zinc-blende ZnSe [F-43m], -1.6% biaxial strain in the (001) plane; Stillinger-Weber (force field); cell volume per atom: 22.4 Å³/atom [experimental value: unstrained ZnSe (F-43m): volume 22.76 Å³/atom (diffraction)]
LiYF4 [I41/a]; PBE0; ΔE$_f$: -3.95 eV atom⁻¹
GaAs, +1.2% axial strain in the [110] direction; WC; calculated min. direct gap: 0.269 eV [experimental value: unstrained GaAs (cubic, F-43m): band gap 1.4 eV (298 K)]
Pb2CuIn3Se7 [Cm]; DFT-r2SCAN; low-frequency dielectric constant: 43.2
Zr5Sn2N3 [R-3m]; r2SCAN+rVV10; cell volume per atom: 16.0 Å³/atom
Li4MgSeS2 [R3m]; DFT-HSE06; cell volume per atom: 16.5 Å³/atom
Bi$_2$SrTe$_4$ [R-3m]; DFT-r2SCAN; ΔE$_f$: -0.74 eV atom⁻¹
A15 AuZr$_3$; DFT-PBEsol; electronic density of states near the Fermi level (within about 0.2 eV): 1.053 states/eV per atom
CuC$_4$N$_3$ [P1]; r2SCAN, of the electrons alone; optical birefringence: 0.781; refractive index: 1.996
Be$_2$Li$_2$SiTe$_5$ [C2]; DFT-HSE06; calculated VBM–CBM gap: 2.21 eV
Hf$_7$O$_{10}$F$_8$ [P2/m]; DFT-HSE06; net spin moment: 0.00 μ_B/atom
beta1-Ni$_3$Si, +0.8% axial strain in the [111] direction; DFT-PBEsol (remark: doubtful); room-temperature resistivity: 37.3 micro-ohm cm [experimental value: unstrained Ni3Si (Pm-3m): resistivity 80 μΩ cm (295 K, lower end of the range 80–90 quoted in a review's table)]